First-principles data

ordered Ba0.5Sr0.5In0.5Ga0.5 (space group Amm2, no. 38)
functional: r2SCAN
remark: metallic, and in good metals electrons carry most of the heat
bulk over shear modulus: 1.79
longitudinal sound speed: 3.07 km/s
transverse sound speed: 1.73 km/s
mean sound speed: 1.93 km/s
Debye temperature: 174 K
minimum lattice thermal conductivity: 0.33 W/(m K)

Ti5Sn3O (space group P63/mcm, no. 193)
functional: r2SCAN
remark: metallic, and in good metals electrons carry most of the heat
bulk over shear modulus: 1.86
longitudinal sound speed: 5.72 km/s
transverse sound speed: 3.20 km/s
mean sound speed: 3.56 km/s
Debye temperature: 416 K
minimum lattice thermal conductivity: 1.0 W/(m K)

TaFe4Sn (space group F-43m, no. 216)
functional: r2SCAN
remark: metallic, and in good metals electrons carry most of the heat
bulk over shear modulus: 1.98
longitudinal sound speed: 5.27 km/s
transverse sound speed: 2.90 km/s
mean sound speed: 3.23 km/s
Debye temperature: 399 K
minimum lattice thermal conductivity: 1.1 W/(m K)

Sr2RhPtIn4 (space group Amm2, no. 38)
functional: r2SCAN
remark: metallic, and in good metals electrons carry most of the heat
bulk over shear modulus: 2.00
longitudinal sound speed: 3.48 km/s
transverse sound speed: 1.90 km/s
mean sound speed: 2.12 km/s
Debye temperature: 218 K
minimum lattice thermal conductivity: 0.48 W/(m K)

Sc2Ni2Ga (space group C2/c, no. 15)
functional: r2SCAN
remark: metallic, and in good metals electrons carry most of the heat
bulk over shear modulus: 2.78
longitudinal sound speed: 5.44 km/s
transverse sound speed: 2.68 km/s
mean sound speed: 3.01 km/s
Debye temperature: 358 K
minimum lattice thermal conductivity: 0.96 W/(m K)

Ca3CuSn3 (space group C2/m, no. 12)
functional: r2SCAN
remark: metallic, and in good metals electrons carry most of the heat
bulk over shear modulus: 1.50
longitudinal sound speed: 4.35 km/s
transverse sound speed: 2.58 km/s
mean sound speed: 2.86 km/s
Debye temperature: 285 K
minimum lattice thermal conductivity: 0.59 W/(m K)

K2PaF7 (space group C2/c, no. 15)
functional: r2SCAN
bulk over shear modulus: 2.72
longitudinal sound speed: 3.49 km/s
transverse sound speed: 1.73 km/s
mean sound speed: 1.94 km/s
Debye temperature: 233 K
minimum lattice thermal conductivity: 0.63 W/(m K)

Zr2GaGe (space group P21/m)
functional: r2SCAN
remark: metallic, and in good metals electrons carry most of the heat
bulk over shear modulus: 1.58
longitudinal sound speed: 5.78 km/s
transverse sound speed: 3.39 km/s
mean sound speed: 3.76 km/s
Debye temperature: 420 K
minimum lattice thermal conductivity: 0.98 W/(m K)

C28H24N2O2S (space group C2, no. 5)
functional: r2SCAN+rVV10
bulk over shear modulus: 3.73
longitudinal sound speed: 3.41 km/s
transverse sound speed: 1.51 km/s
mean sound speed: 1.71 km/s
Debye temperature: 241 K
minimum lattice thermal conductivity: 0.80 W/(m K)

SrCu2As2 (space group P4/nmm)
functional: r2SCAN
remark: metallic, and in good metals electrons carry most of the heat
bulk over shear modulus: 2.14
longitudinal sound speed: 4.54 km/s
transverse sound speed: 2.44 km/s
mean sound speed: 2.72 km/s
Debye temperature: 306 K
minimum lattice thermal conductivity: 0.75 W/(m K)
experiment: SrCu2As2 (ThCr2Si2-type tetragonal, I4/mmm): Debye temperature 274 K (single crystal, calorimetric, low-temperature heat capacity)

Y5Mn2Te2 (space group Cmcm)
functional: r2SCAN+rVV10
remark: metallic, and in good metals electrons carry most of the heat
bulk over shear modulus: 1.71
longitudinal sound speed: 4.33 km/s
transverse sound speed: 2.48 km/s
mean sound speed: 2.76 km/s
Debye temperature: 276 K
minimum lattice thermal conductivity: 0.58 W/(m K)

Sc6MoSb2 (space group P-62m, no. 189)
functional: r2SCAN
remark: metallic, and in good metals electrons carry most of the heat
bulk over shear modulus: 1.62
longitudinal sound speed: 5.32 km/s
transverse sound speed: 3.10 km/s
mean sound speed: 3.44 km/s
Debye temperature: 361 K
minimum lattice thermal conductivity: 0.80 W/(m K)